Calculations on tetragonal Sn2AuCuLa (P4/nmm) with r2SCAN yield a mean atoms-in-molecules (AIM) basin volume for La of 23.8 Å^3, a mean atoms-in-molecules (AIM) basin volume for Cu of 17.3 Å^3, a mean atoms-in-molecules (AIM) basin volume for Au of 24.6 Å^3 and a mean atoms-in-molecules (AIM) basin volume for Sn of 24.1 Å^3.
Calculations on Ni6CuGa5 (Cmmm) with r2SCAN yield an interband part of Im ε(ω) at a photon energy of 3 eV of 7.8 and an interband part of Im ε(ω) at a photon energy of 5 eV of 11.
With r2SCAN+rVV10, we obtain for triclinic C16H11AgF2N3O2P (P-1) an elastic tensor component C24 of -2.4 GPa, an elastic tensor component C25 of -4.3 GPa, an elastic tensor component C26 of 0.5 GPa, an elastic tensor component C34 of -27.8 GPa, an elastic tensor component C35 of -51.6 GPa and an elastic tensor component C36 of 10.3 GPa.
With r2SCAN, we obtain for CaZn6Ge2 (P4/mmm) a Ca-site Vzz of 0.97 ×10²¹ V/m², an asymmetry parameter η of the Ca EFG tensor of 0.00, a size of the Ca NMR quadrupolar coupling CQ of 0.959 MHz, a frequency of the uppermost Ca NQR line of 0.205 MHz, a Ge-site Vzz of 9.67 ×10²¹ V/m² and an asymmetry parameter η of the Ge EFG tensor of 0.00.
Calculations on orthorhombic TiMgAs2O8 (Cmmm) (temperature: 300, grain: 20) with Boltzmann equation in PET-MAD, on a structure that the potential relaxed and DFT didn't yield a direction-averaged lattice thermal conductivity at 300 K from the phonon BTE with a machine-learning interatomic potential of 19.16 W/m·K, a highest principal lattice thermal conductivity at 300 K from the Peierls–Boltzmann equation with a machine-learned force field of 24.22 W/m·K, a Boltzmann-transport lattice thermal conductivity κl along the poorest-conducting direction at 300 K from a machine-learned force field of 11.71 W/m·K, a ratio of κL along the most conductive direction to that along the least conductive at 300 K (Boltzmann transport, ML interatomic potential) of 2.07, an isotropic average of κl at 300 K in the absence of isotopic disorder (MLFF-based Boltzmann transport calculation) of 19.30 W/m·K and an average phonon linewidth as a percentage of frequency at 300 K from a BTE calculation with a machine learning potential (MLP) of 1.35 %.
Calculations on tetragonal ZnLu3N (P4/mmm) with SCAN+rVV10 (remark: doubtful: the cell isn't fully relaxed) yield an enthalpy of formation of -0.89 eV per atom.
With r2SCAN+U shifted to the HSE06 gap, we obtain for monoclinic ScFeBa2O5 (P21/m) a long-wavelength refractive index of 1.99, an electronic dielectric constant of 3.95, a 589 nm refractive index of 2.04, a birefringence Δn at long wavelengths of 0.016, a double refraction for 589 nm light of 0.018 and an Abbe number (νd) of 28.
With HSE06, we obtain for a Mn substitutional in hexagonal-diamond Ge (1-in-48 replacement) (remark: doubtful: the moment doesn't fit the electron count, so bands are partly filled on this k-mesh) a theoretical HOMO-LUMO gap of 0.000 eV, a net μ_spin per cell of 3.5 μ_B and a max. atomic spin moment ms of 3.936 μ_B.
Calculations on monoclinic SnTiHf2S4Se4 (C2/m) with vdW-DF-cx yield a mean density of states in a window of roughly ±0.4 eV centred on EF of 0.186 states/eV per atom.
With r2SCAN+rVV10, we obtain for Mg2P2O7 (P42/ncm) a V/N of 18.9 Å3/atom. When Mg2P2O7 (P21/c) is measured, the volume is 10.84 Å³/atom (diffraction).
With r2SCAN, we obtain for monoclinic Mn2As3 (C2/m) an elastic tensor component C44 of 38.8 GPa, an elastic tensor component C55 of 33.7 GPa, an elastic tensor component C66 of 47.0 GPa, an elastic tensor component C15 of 10.5 GPa, an elastic tensor component C25 of -8.5 GPa and an elastic tensor component C35 of -7.6 GPa.
With r2SCAN+rVV10, we obtain for Fm-3m ErAs(100) on R-3m RbLaSe2(10-14) (remark: this method failed a lab check: work of separation) a work of separation of 0.59 J/m^2.
With r2SCAN + spin-orbit coupling, we obtain for Fe2Si (Pnma) a spin part of the magnetisation of 1.53 T.
Calculations on the interface between Lu and amorphous Al2O3 with r2SCAN with HSE06 band edges (remark: a learned potential made the glass; doubtful) yield an EF − Ev at the interface of 5.008 eV.
With r2SCAN+U, we obtain for monoclinic PdNiO3 (C2/c) a V/N of 11.2 Å3/atom.
With r2SCAN, we obtain for AgZnVO4 (I-4) (+1.6% biaxial strain in the (100) plane, other dimensions held) a lowest q = 0 optical phonon frequency ν_opt (minus sign if imaginary) of 58.12 cm⁻¹.